[experimental] SmCoO3 (Pnma, Z = 4, 300 K, powder X-ray diffraction): volume of the conventional unit cell = 212.4 Å³, or 10.62 Å³ per atom